Calculated properties

| Compound | Symmetry | Case | observed | Theory | Remark | Result |
|---|---|---|---|---|---|---|
| Sn3AsTe2 | I4/mmm | - | - | r2SCAN+rVV10 | - | width of hyperbolic range 0.17 eV; mean interband ε2 from 800 to 2500 nm 25 |
| MgZn2Te3 | Cmc21 | - | - | HSE | - | computed band gap 2.6 eV |
| RbMg3CdSb3 | Pmm2 | - | - | r2SCAN+rVV10 | - | elastic constant (C11) 69.9 GPa; elastic constant (C12) 9.7 GPa; elastic constant (C13) 11.6 GPa; elastic constant (C22) 64.0 GPa; elastic constant (C23) 12.5 GPa; elastic constant (C33) 38.2 GPa |
| Zn4P | Pm-3m | - | - | vdW-DF-cx | - | volume 20 Å³ per atom |
| tetragonal TlSe | - | - | volume 28.02 Å³/atom (diffraction) | AM05 | - | volume 28 Å³ per atom |
| V6AlGa | Amm2 | - | - | GGA-PBEsol | - | density of states within about 0.2 eV of the Fermi level 0.763 states/eV per atom |
| CaPdAgPb2 | I-4m2 | - | - | WC | - | volume 25 Å³ per atom |
| Ba2Fe2As2N | C2/m | - | - | r²SCAN | - | nearest neighbours (Fe–N) 1.84 Å; nearest neighbours (Fe–As) 2.48 Å; nearest neighbours (Ba–N) 2.90 Å |
| LaCuO2(01-12) with a BaO(100) overlayer | - | - | - | r2SCAN+rVV10 | - | work of separation 0.828 J/m²; shortest distance across 2.59 Å; interface dipole -1.44 eV |
| Li2PuSe3 | C2/m | - | - | r²SCAN | - | electron density of states mass 11 m_e; effective density of conduction states at 300 K 8.6e+20 per cm³; distance to the next conduction band of its spin 0.00 eV; hole mass 2.1 m_e; hole density of states mass 4.1 m_e; effective density of valence states at 300 K 2e+20 per cm³ |
| C16H13N3 | P-1 | - | - | r2SCAN+rVV10 | - | energy of formation 0.0 eV per atom |
| HfSn4Se10 | P-3m1 | - | - | sX-LDA | - | computed smallest direct gap 1.371 eV |
| Ba3GaO | Pm-3m | - | - | LDA | - | energy of formation -1.3 eV per atom |
| amorphous Sb27In7Se66 | - | - | - | r2SCAN+rVV10 | a learned potential made the glass | density 5.174 g/cm³; Young's modulus 21.818 GPa; mean bond length 2.643 Å; formation energy -0.204 eV/atom |
| defect pyrochlore NaSbO3 | - | - | NaSbO3 (ilmenite, R-3): band gap 3.6 eV | r²SCAN | - | computed band gap 2.5 eV |
| LaCu3S3 | R-3 | calculated at 300 K | - | r²SCAN | - | frequency below which heat is carried in 100 nm grains (50%) 46 cm-1; frequency below which heat is carried in 100 nm grains (90%) 82 cm-1 |
| Sr4MoO6 | C2/c | - | - | r2SCAN+U | - | elastic constant (C44) 36.2 GPa; elastic constant (C55) 59.4 GPa; elastic constant (C66) 53.7 GPa; elastic constant (C15) 25.4 GPa; elastic constant (C25) -11.2 GPa; elastic constant (C35) 11.5 GPa |
| Cu8AuZn4 | Pmm2 | - | - | r²SCAN | - | interband ε2 (3 eV) 8.0; interband ε2 (5 eV) 5.7 |
| La4Y3ScTe8 | R-3m | - | - | HSE | - | computed band gap 0.0 eV |
| beta-Li3N | P63/mmc | +4.5% shear strain between [11-20] and [1-100] | - | LDA | - | hole mass (harmonic mean over directions) 1.079 m_e; energy relative to the unstrained cell 2.437 meV/atom; shear stress 2.102 GPa |
| CuSeS | Pmn21 | - | - | r²SCAN | - | mean interband ε2 from 800 to 2500 nm 11 |
| RbPbSb | P63mc | - | - | r2SCAN+rVV10 | - | volume 40 Å³ per atom |
| Na2BrCl | P4/mmm | 3/3 superlattice | - | HSE | - | computed band gap 5.6 eV |
| V6SnAs | Pm-3 | - | - | r²SCAN | - | volume 14 Å³ per atom |